{"compound": "Ba1 In2 S2 Te2", "space_group": "Cccm", "system": "(011)-oriented surface, Te-terminated, with S beneath, from the bulk band edges", "method": "DFT-HSE06", "surface electron affinity [eV]": 3.7}
{"compound": "Au1 Pt5", "space_group": "P4/mmm", "method": "DFT-r2SCAN", "states at the Fermi level per eV per atom of its element (Pt 5d)": 1.35, "states at the Fermi level per eV per atom of its element (Au 5d)": 0.23}
{"compound": "Ge2 Rh1", "space_group": "C2/m", "method": "DFT-r2SCAN", "interband ε2 (0.5 eV)": 24, "interband ε2 (0.75 eV)": 27, "interband ε2 (1 eV)": 25, "interband ε2 (1.25 eV)": 19, "interband ε2 (1.5 eV)": 19, "interband ε2 (2 eV)": 25}
{"compound": "clinopyroxene SrMnGe2O6", "method": "r2SCAN+U and HSE06", "static dielectric constant": 10}
{"compound": "orthorhombic Ba2SiO4", "space_group": "Pnma", "method": "BEEF-vdW", "lattice constant a [Å]": 7.581, "lattice constant b [Å]": 5.882, "lattice constant c [Å]": 10.417, "expt.": "a = 7.513, b = 5.772, c = 10.225 Å (diffraction, on the paper's own axes)"}
{"compound": "Al1 Au1 S2", "space_group": "R-3m", "method": "HSE06+D3(BJ)", "computed band gap [eV]": 2.4}
{"compound": "Al2 Au9 Sr1", "space_group": "I41/amd", "method": "DFT-r2SCAN", "nearest neighbours (Au–Al) [Å]": 2.71, "nearest neighbours (Sr–Au) [Å]": 3.44}
{"compound": "Zr6Rh5Au", "space_group": "Immm", "method": "DFT-r2SCAN", "width of hyperbolic range [eV]": 0.00, "mean interband ε2 from 800 to 2500 nm": 41}
{"compound": "Bi1 Hf2 Ni2 Sb1", "space_group": "C2/m", "method": "rVV10", "remark": "doubtful: the cell and its end members may not have kept one structure", "energy of mixing from HfNiBi and HfNiSb in the Pmma structure [meV/atom]": -1.666}
{"compound": "K1 O7 V3", "space_group": "C2/m", "method": "r2SCAN+U", "electron density of states mass [m_e]": 9.4, "effective density of conduction states at 300 K [per cm³]": 7.2e+20, "distance to the next conduction band of its spin [eV]": 0.00, "distance to the conduction bottom of the other spin [eV]": 0.25, "hole mass [m_e]": 6.4, "hole density of states mass [m_e]": 8.2}
{"compound": "Mo3 Ta3 W2", "space_group": "Immm", "system": "(010)-oriented surface, t_film = 9.0 Å", "method": "DFT-r2SCAN", "work function [eV]": 4.7}
{"compound": "Pd1 Se4 Y5", "space_group": "C2/m", "method": "DFT-r2SCAN", "states at the Fermi level [per eV per atom]": 0.50}